GGA-PBEsol gives cubic TiCu3LiSe4 [P-43m, cubic] a bulk modulus of 52 GPa.

r²SCAN predicts that Rb2Li2Zn2TeS3 [C2] has an average volume per atom of 23.9 Å³/atom.

r²SCAN gives tetragonal Pt3Ca2GeSi4 [P-4m2, tetragonal] a calculated band-gap energy of 0.00 eV.

r2SCAN+rVV10 gives orthorhombic Sn2AuSb2 [Pbam, orthorhombic] an electronic density of states N(E_F) with SO coupling of 0.44 per eV per atom.

HSE06 predicts that a substitutional Co impurity at the C site in 4H-SiC [P63mc, hexagonal] (position 2a, x/a = 0, y/b = 0, z/c = 0.19) has an E_ZPL (hole capture, initial charge 0) of 2.29 eV, a d_FC (hole capture, initial charge state 0) of 0.57 eV, an average vibrational quantum for hole capture by a center of charge 0 of 58 meV, a lower limit on the Huang–Rhys factor for hole capture by a center of charge 0 of 9.8, a classical hole capture barrier (q = 0) of 1.30 eV and a free-to-bound emission peak (radiative hole capture, initial q = 0) of 1.72 eV.

r2SCAN+rVV10 gives monoclinic BaLiKCl4 [P21/m, monoclinic] an electron effective mass m_n* (density of states) of 0.55 m_0, a conduction-band effective DOS at 300 K of 1e+19 cm^-3, an energy separation between the two lowest conduction bands of 0.67 eV, a hole effective mass of 1.6 m_0, a m_dh* of 3.8 m_0 and a 300 K effective density of valence-band states N_V of 1.9e+20 cm^-3.

r²SCAN gives orthorhombic ZnAg2Sr [Pnma, orthorhombic] (remark: elastically unstable) an elastic stiffness constant C44 of -3.2 GPa, an elastic stiffness constant C55 of 17.4 GPa and an elastic stiffness constant C66 of 20.0 GPa.

r²SCAN gives trigonal WAlAcO6 [P-31c, trigonal] an average volume per atom of 13.4 Å³/atom.

r2SCAN+rVV10 shifted to the HSE06 gap predicts that orthorhombic Y2BaS4 [Pnma, orthorhombic] has a calculated absorption onset relative to the band gap of 0.78 eV, a photon energy hν at the 10 per micron onset of direct absorption of 4.06 eV, a direct absorption coefficient at 589 nm of 0.00 per μm and a theoretical maximum power conversion efficiency of a 0.5 μm thick solar cell from direct absorption of 2.0 %.

r²SCAN predicts that orthorhombic GaScSr2S5 [Cmc21, orthorhombic] has a linear pressure coefficient of E_g of -48.2 meV/GPa, a calculated derivative of the band gap with respect to ln V of 2.46 eV, a calculated derivative of the smallest direct gap with respect to ln V of 2.08 eV and a bulk modulus B of 51.0 GPa.

r²SCAN predicts that orthorhombic Cu2SrGeS4 [Pmn21, orthorhombic] has an electric field gradient V_zz at Sr of -5.62 ×10²¹ V/m², a quadrupole asymmetry parameter for strontium of 0.67, a Sr quadrupolar coupling magnitude of 41.5 MHz, a highest-frequency Sr NQR line of 6.65 MHz, an electric field gradient V_zz at Cu of 2.56 ×10²¹ V/m² and a quadrupole asymmetry parameter for copper of 0.37.

r²SCAN predicts that hexagonal BiPd6Sb2 [P-62m, hexagonal] has an average volume per atom of 17.9 Å³/atom.

r²SCAN predicts that trigonal KNaTeO3·3H2O [P31c, trigonal] has a Na quadrupolar coupling magnitude of 0.637 MHz, a highest-frequency Na NQR line of 0.319 MHz, an electric field gradient V_zz at Te of -42.2 ×10²¹ V/m² and a quadrupole asymmetry parameter for tellurium of 0.00.

r2SCAN+rVV10 gives tetragonal La2SbTe3 [P-4m2, tetragonal] an average volume per atom of 31.5 Å³/atom.

r2SCAN with HSE06 band edges gives Ag vacancy in chalcopyrite AgAlSe2 [I-42d] (in the growth that favours it most) a defect formation energy at mid-gap of -0.09 eV.

r2SCAN+rVV10 gives rhombohedral In2HoCsBr6 [R3, rhombohedral] an E_f of -1.52 eV per atom.

HSE06 predicts that monoclinic GaInScN3 [C2, monoclinic] has a calculated maximum bandgap in the neighbourhood of the Fermi energy of 3.078 eV and a calculated occupied-unoccupied gap of 3.078 eV.

r2SCAN with HSE06 band edges predicts that interstitial La in tetragonal LaVO4 [I41/amd] (in the growth that favours it most) (remark: further charges may be stable) has a defect formation energy at mid-gap of 0.31 eV.

r2SCAN+D3(BJ)-ATM gives orthorhombic Zn4CdS3Te2(100) [Imm2, orthorhombic] (slab thickness = 8.1 Å) a surface IP of 5.50 eV.

r2SCAN with hybrid band edges predicts that an amorphous BO1.09N0.27 gate dielectric on 4H-SiC (remark: a learned potential made the glass) has a hole barrier height of 2.266 eV.

r2SCAN+U predicts that orthorhombic U3TlO9 [Cmmm, orthorhombic] has an electron effective mass m_n* (density of states) of 13 m_0, a conduction-band effective DOS at 300 K of 1.2e+21 cm^-3, an E(next same-spin CB) − E(lowest CB) of 0.00 eV, a m_dh* of 27 m_0, a 300 K effective density of valence-band states N_V of 3.5e+21 cm^-3 and a valence-band separation E_v1 − E_v2 within the VBM spin channel of 0.82 eV.

HSE06+BSE gives trigonal ZnScRbCl6 [P312, trigonal] a binding energy E_b of the lowest-energy direct exciton of 1.511 eV, an energy of the first bright exciton of 3.777 eV and a BSE refractive index at 589 nm of 1.863.

r²SCAN gives trigonal Ta10Ge6B [P-31m, trigonal] an average volume per atom of 15.8 Å³/atom.

r2SCAN with HSE06 band edges gives In on Zn's site in ZnInGaO4 [R3m] (in the growth that favours it most) (remark: further charges may be stable) a charge-state +1 formation energy (E_F at the VB maximum) of -2.68 eV.

HSE06 gives KLiNpCl5 [C2/c] a calculated band-gap energy of 3.65 eV.

r2SCAN+rVV10 gives FrCuPaS3 [Cmcm] a highest spin moment in any atom-centred sphere of 0.92 μB.

r²SCAN gives triclinic AuAg6F12 [P-1, triclinic] an E_above_hull of 38 meV/atom, an E_coh of 2.89 eV per atom, a theoretical density of 6.15 g/cm^3 and a formation energy per atom including spin-orbit coupling of -1.253 eV per atom.

r2SCAN+rVV10 gives C29H20CoN2O3P [C2] an average volume per atom of 10.6 Å³/atom.

r2SCAN+rVV10 gives triclinic NaAl(CO3)2·10H2O [P-1, triclinic] a theoretical density of 1.85 g/cm^3 and an E_coh of 4.13 eV per atom.

r2SCAN+rVV10 gives tetragonal ZrBaSeS2 [P4/mmm, tetragonal] a Zr quadrupolar coupling magnitude of 22.1 MHz, a highest-frequency Zr NQR line of 6.62 MHz, an electric field gradient V_zz at Se of 3.24 ×10²¹ V/m², a quadrupole asymmetry parameter for selenium of 0.00, an electric field gradient V_zz at S of -0.95 ×10²¹ V/m² and a quadrupole asymmetry parameter for sulfur of 0.77.

HSE06 predicts that orthorhombic NbCuCs2Se4 [Fddd, orthorhombic] has an a-axis lattice constant of 5.825 Å, a length of lattice vector b of 14.881 Å and a unit-cell edge length c of 25.955 Å. As measured, it has a = 5.804, b = 14.486, c = 25.418 Å (293 K, diffraction, on the paper's own axes).

r²SCAN predicts that Rh4Zn2SnSi [P4/mmm] has an unscreened Drude ħω_p of 5.29 eV, a minimum unscreened ħω_p over polarizations of 4.91 eV, a lowest volume plasmon energy E_p of 18.90 eV, a solar absorptance of an opaque sample of 44 %, a visible transmittance T_vis at a film thickness of 10 nm of 30 % and a hyperbolic window width of 0.00 eV.